HSE06+SOC predicts that electrons as charge carriers in Ag1 Bi1 O1 S1 (P4/nmm, No. 129) has an absolute Seebeck coefficient S(T = 900 K) at doping level N = 1e+18 cm⁻³ of -494 uV/K, an absolute Seebeck coefficient S(T = 900 K) at doping level N = 1e+19 cm⁻³ of -305 uV/K and an absolute Seebeck coefficient S(T = 900 K) at doping level N = 1e+20 cm⁻³ of -144 uV/K.
DFT (PBEsol) gives Bi1 Cs1 S2 (R3m, No. 160) (constrained to the TlBiS₂ lattice) a calculated E_g^dir of 1.196 eV. Measurements on unstrained Bi1 Cs1 S2 (β, CsSbS2 type, P21/c) find a band gap of 1.43 eV.
LAK predicts that Na2 S6 Sn2 Zn1 (Fdd2, No. 43) has a lattice parameter a of 13.133 Å, a unit-cell edge length b of 24.057 Å and a unit-cell edge length c of 7.304 Å. Experimentally, Na2 S6 Sn2 Zn1 (Fdd2) has a = 12.951, b = 23.58, c = 7.285 Å (293 K, diffraction, on the paper's own axes).
r2SCAN+rVV10 with HSE06 band edges predicts that Rh(111) on CaO(110) (rock salt structure) has a φ_Bn of 2.50 eV.
r2SCAN+U gives Ba3 Nb2 Ni1 O9 (P3̄m1, No. 164) an average volume of barium atoms by Bader partitioning of 21.2 Å³, an average volume of nickel atoms by Bader partitioning of 8.9 Å³, an average volume of niobium atoms by Bader partitioning of 8.9 Å³ and an average volume of oxygen atoms by Bader partitioning of 12.6 Å³.
r2SCAN meta-GGA predicts that LaIrAuAl5 (Imm2) has a reflectivity (450 nm) of 56 %, a reflectivity (550 nm) of 57 %, a reflectivity (633 nm) of 56 % and a reflectivity (650 nm) of 56 %.
DFT (PBEsol) gives Ag1 Cu2 Sb1 Te4 (I4̄2m, No. 121) (under an applied pressure of 4 GPa) a lowest zone-center optical phonon frequency (negative if imaginary) of 25.68 1/cm.
r2SCAN meta-GGA gives Ag1 Ba1 Ca1 Sr2 (P4/mmm, No. 123) an Im ε_inter at ħω = 3 eV of 3.6 and an Im ε_inter at ħω = 5 eV of 1.9.
r2SCAN meta-GGA predicts that the (210) surface of cubic perovskite BaMoO3 (Pm-3m) has a work function of 2.4 eV.
r2SCAN meta-GGA gives Ag1 Cu3 Ru2 (Amm2, No. 38) (under an applied pressure of 6 GPa) a longest Ru–neighbour distance in the first coordination sphere of 2.829 Å and a relative change in volume ΔV/V_0 of -2.972 %.
r2SCAN+U predicts that Bi2 Co1 Ga1 O6 (Cm, No. 8) has a B/G of 2.31, a longitudinal acoustic velocity of 4.15 km s⁻¹, a transverse elastic wave velocity v_t of 2.17 km s⁻¹, an average elastic wave velocity v_m of 2.43 km s⁻¹, a characteristic Debye temperature Θ of 307 K and a minimum lattice thermal conductivity of 0.85 W/m·K.
r2SCAN+rVV10 predicts that Cl4 Ga1 K1 (Pnna, No. 52) has an energy separation between the two highest valence bands of 0.00 eV.